{"compound": "monoclinic AlAgLa₄", "space_group": "P2₁/m, monoclinic", "method": "r2SCAN", "lightness (L*)": 84, "colour parameter a*": -1, "b*": 6, "C* value in CIELAB color space": 6}
{"compound": "cubic CrCu₃Se₄", "space_group": "P4̄3m, cubic", "system": "at 300 K", "method": "r2SCAN", "50% thermal conductivity accumulation frequency [1/cm]": 29, "90% thermal conductivity accumulation frequency [1/cm]": 62}
{"compound": "rhombohedral yttrium indium oxide", "space_group": "R3̄, rhombohedral", "method": "HSE06+D3", "V/N [Å³/atom]": 13.3, "expt.": "YInO3 (P63cm): volume 13.86 Å³/atom (diffraction)"}
{"compound": "cubic GaCuPdTi", "space_group": "F4̄3m, cubic", "method": "r2SCAN", "E_form [eV/atom]": -0.48}
{"compound": "orthorhombic Ru₆Zr₅Sc", "space_group": "Cmmm, orthorhombic", "method": "r2SCAN", "3d-projected local density of states at the Fermi level per eV per scandium atom": 0.15, "4d-projected local density of states at the Fermi level per eV per zirconium atom": 0.20, "4d-projected local density of states at the Fermi level per eV per ruthenium atom": 0.16}
{"compound": "monoclinic InSb₂S₄Cl", "space_group": "C2/m, monoclinic", "system": "at 300 K", "method": "r2SCAN+rVV10", "median MFP of heat-carrying phonons [nm]": 17, "median speed of heat-carrying phonons [km/s]": 1.9, "κ-weighted median phonon relaxation time [ps]": 8.5}
{"compound": "α-gallium nitride", "system": "Ga self-interstitial (Gaᵢ)", "method": "r2SCAN", "(3+/2+) thermodynamic transition level above the valence band edge [eV]": 1.33, "(2+/+) thermodynamic transition level above the valence band edge [eV]": 1.51}
{"compound": "wurtzite aluminum nitride", "method": "HSE06", "V/N [Å³/atom]": 10.4, "expt.": "volume 10.43 Å³/atom (diffraction)"}
{"compound": "monoclinic ordered AgSbTe₀.₅Se₀.₅", "space_group": "P2₁/c, monoclinic", "system": "2 + 2 superlattice", "method": "HSE06", "calculated band gap [eV]": 0.46}
{"compound": "La6In2NO", "space_group": "Fm-3m", "method": "PBEsol", "arithmetic mean of the Voigt and Reuss shear moduli [GPa]": 42.74, "Hill Young's modulus EH [GPa]": 107.1, "elastic tensor component C11 [GPa]": 137.6, "elastic tensor component C12 [GPa]": 39.81, "elastic tensor component C44 [GPa]": 39.06, "Poisson's ratio (Hill)": 0.253}
{"compound": "trigonal Ga₃Ni₂", "space_group": "P3̄m1, trigonal", "system": "(0001) slab, terminated by Ga over Ni", "method": "r2SCAN", "surface formation energy [J/m^2]": 1.61}
{"compound": "CuIn4", "space_group": "P4/nbm", "system": "(001) surface, 17.3 Å film", "method": "HSE06", "density of states within about 0.2 eV of the Fermi energy [states/eV per atom]": 0.396}